First-principles data

Crystal & Symmetry & System & Method & Remark & Result & experiment \\
\hline
trigonal calcium lead iodide (Ca$_{2}$PbI$_{6}$) & P$\bar{3}$1m & 2D sheet, 1 layer & r2SCAN+D3(BJ) & - & average electron effective mass 0.79 m₀ & - \\
rhombohedral barium silver uranium sulfide (Ba$_{3}$AgUS$_{6}$) & R$\bar{3}$c & (11$\bar{2}$0) slab, terminated by 2 Ba, with 2 S beneath & r2SCAN+rVV10 & - & sphere-integrated magnetic moment of the topmost uranium atoms 1.17 Bohr magnetons & - \\
monoclinic strontium palladium hafnium oxide (Sr$_{2}$PdHfO$_{6}$) & P2$_{1}$/c & - & HSE06 & - & theoretical smallest direct gap 3.07 eV; theoretical band gap with SOC 3.03 eV; theoretical direct band gap with SOC 3.05 eV & - \\
gamma-brass Au$_{9}$In$_{4}$ & - & - & r²SCAN & - & ω$_{p}$ 4.46 eV; root-mean-square Fermi velocity 8.92 ×10⁵ m/s; ρ$_{0}$ × λ 23.4 ×10⁻¹⁶ Ω m² & - \\
PdV2O6 & C2/c & - & r²SCAN & - & theoretical band gap 0.80 eV & - \\
tetragonal Fe-Ir compound FeIr$_{2}$ & I4/mmm & - & r²SCAN & - & ΔH$_{f}$ -0.07 eV/atom & - \\
In4TeSe2S & Cm & -4.5% biaxial strain in the (100) plane & r2SCAN+D3(BJ) & without LO-TO splitting & highest Γ-point phonon frequency 295 cm-1 & - \\
A15 PtV$_{3}$ & Pm$\bar{3}$n & Pb$_{Pt}$, 1 in 8 & HSE06 & - & mean density of states in a window of roughly ±0.4 eV centred on E$_{F}$ 0.699 states/eV per atom & - \\
cubic strontium zirconium fluoride (SrZrF$_{6}$) & Fm$\bar{3}$m & - & r²SCAN & - & d$_{NN}$(Zr–F) 2.02 Å; d$_{NN}$(Sr–F) 2.42 Å & - \\
Cs₃CeBi₂Se₆ & C2/m & - & r2SCAN+rVV10 shifted to the HSE06 gap & - & theoretical absorption threshold measured from the band-gap energy 1.62 eV; photon energy hν at the 10 per micron onset of direct absorption 4.37 eV; coefficient of direct absorption for 589 nm light 0.00 per μm; theoretical maximum power conversion efficiency of a 0.5 μm thick solar cell from direct absorption 1.7 % & - \\
orthorhombic Ni-Pt compound NiPt$_{2}$ & Cmcm & - & r²SCAN & - & absorptive part of the interband relative permittivity at 0.5 eV 148; absorptive part of the interband relative permittivity at 0.75 eV 92; absorptive part of the interband relative permittivity at 1 eV 67; absorptive part of the interband relative permittivity at 1.25 eV 52; absorptive part of the interband relative permittivity at 1.5 eV 41; absorptive part of the interband relative permittivity at 2 eV 25 & - \\
monoclinic O$_{11}$Te$_{4}$Y$_{2}$ & C2/c & - & HSE06 & - & total magnetic moment per atom 0.00 Bohr magnetons per atom & - \\
tetragonal potassium palladium bromide (K$_{2}$PdBr$_{4}$) & P4/mmm & - & r2SCAN+rVV10 & - & K 3p orbital occupancy per atom 6.0; K 3p-band center vs. VBM (occupied states) -12.37 eV; Pd 4d orbital occupancy per atom 8.9; Pd 4d-band center vs. VBM (occupied states) -1.50 eV; Br 4p orbital occupancy per atom 5.5; Br 4p-band center vs. VBM (occupied states) -1.94 eV & - \\
B2 TiNi & Pm-3m & - & BEEF-vdW & - & cell volume per atom 13.8 Å^3/atom & TiNi (P21/m): volume 13.70 Å³/atom (diffraction) \\
monoclinic nickel manganese selenide (Ni$_{2}$MnSe$_{4}$) & C2/m & - & r²SCAN & - & DOS(E$_{F}$) 0.49 per eV per atom & - \\
tetragonal scandium cobalt germanide (ScCo$_{4}$Ge$_{2}$) & P4$_{2}$/mnm & - & r²SCAN & - & ΔH$_{f}$ -0.29 eV/atom & - \\
tetragonal Sc-Ti-Fe compound ScTi$_{4}$Fe$_{5}$ & P4/mmm & - & r²SCAN & - & theoretical band gap 0.00 eV & - \\
monoclinic Sr-Cu-Au compound Sr$_{2}$CuAu$_{2}$ & C2/m & - & r²SCAN & - & average Bader charge of Sr 1.38 e; average Bader charge of Cu -0.33 e; average Bader charge of Au -1.22 e & - \\
orthorhombic manganese indium gallium oxide (MnInGaO$_{4}$) & Imma & at 300 K & r2SCAN+U & - & lattice thermal conductivity κ$_{L}$ in the a direction 19 W/(m·K); κ$_{lat}$ (b axis) 20 W/(m·K); phonon thermal conductivity parallel to c 18 W/(m·K) & - \\
cubic francium sodium thallium fluoride (Fr$_{2}$NaTlF$_{6}$) & Fm$\bar{3}$m & - & r2SCAN shifted to the HSE06 gap & - & n(0) 1.59; electronic dielectric constant 2.54; optical constant n at 589 nm 1.61; Abbe number V$_{d}$ 57; photon energy hν at the 1 per micron onset of direct absorption 5.68 eV; theoretical absorption threshold measured from the band-gap energy 0.17 eV & - \\
SiGe (Ge fraction 0.71875)/Si interface, coherently strained to (001)-oriented Si$_{0.21875}$Ge$_{0.78125}$ & - & - & HSE06 + SOC & - & CBM of the second layer relative to the first layer -0.659 eV; VBM of the first layer relative to the second layer 0.371 eV; theoretical E$_{g}$(first layer) 0.898 eV; theoretical E$_{g}$(second layer) 0.610 eV & - \\
fergusonite LuNbO$_{4}$ & C2/c & +2% uniaxial strain along [010] & MACE-MPA-0+D3(BJ) (machine-learned potential) & - & cell volume per atom 12.0 Å^3/atom & - \\
orthorhombic CdP$_{2}$ (100) deposited on cubic RbAu (110) & - & - & r2SCAN+rVV10 & - & interface separation energy 0.72 J/m²; shortest nearest-neighbour distance across the interface 2.37 Å; interfacial dipole 1.32 eV & - \\
CoRhPd2As2 & P-4m2 & - & r²SCAN & metallic, and in good metals electrons carry most of the heat & K/μ 3.66; P-wave velocity V$_{P}$ 4.84 km/s; transverse speed of sound 2.17 km/s; Debye velocity 2.45 km/s; θ$_{D}$ 298 K; theoretical minimum κ$_{L}$ 0.85 W/(m·K) & - \\
hexagonal BaOTeZn & P6$_{3}$mc & - & r2SCAN+rVV10 & - & Te c-axis RMS displacement at 298 K 0.114 Å; rms thermal displacement of Te atoms normal to the c axis at 298 K 0.109 Å & - \\
MgCN2 & R-3m & - & HSE06 & - & theoretical smallest direct gap 5.94 eV & - \\
tetragonal silver copper aluminum telluride (AgCuAl$_{2}$Te$_{4}$) & I$\bar{4}$2m & F$_{Te}$ & r2SCAN+rVV10 with HSE06 band edges & - & (+1/-1) thermodynamic transition level above the valence band edge 0.67 eV; (+1/-1) thermodynamic transition level below the conduction band edge 0.82 eV & - \\
monoclinic cesium bismuth nitride (CsBiN) & C2/m & - & r2SCAN+rVV10 & - & DOS(E$_{F}$) 0.34 per eV per atom & - \\
monoclinic B$_{4}$H$_{16}$KYb & C2/c & - & r2SCAN and HSE06 & - & frequency of the strongest IR mode 2299 cm-1; integrated molar absorption coefficient of the strongest IR band 434 km/mol; total infrared absorption intensity 5008 km/mol; highest infrared-active longitudinal optical mode frequency 2592 cm-1 & - \\
wurtzite GaN & P63mc & Fe on Ga's site next to interstitial Li & HSE06 & shallow levels aren't counted & most positive stable charge state 1 e; minimum stable defect charge q 0 e & - \\
V2FeB2 & P4/mbm & - & r2SCAN with spin-orbit coupling in second variation & - & μ$_{orb}$ of the most magnetic atom (r2SCAN) 0.030 Bohr magnetons & - \\
monoclinic palladium zinc oxide (Pd$_{3}$Zn$_{2}$O$_{8}$) & C2/m & (100) slab, 9.4 Å film & HISS & - & theoretical band gap 3.90 eV & - \\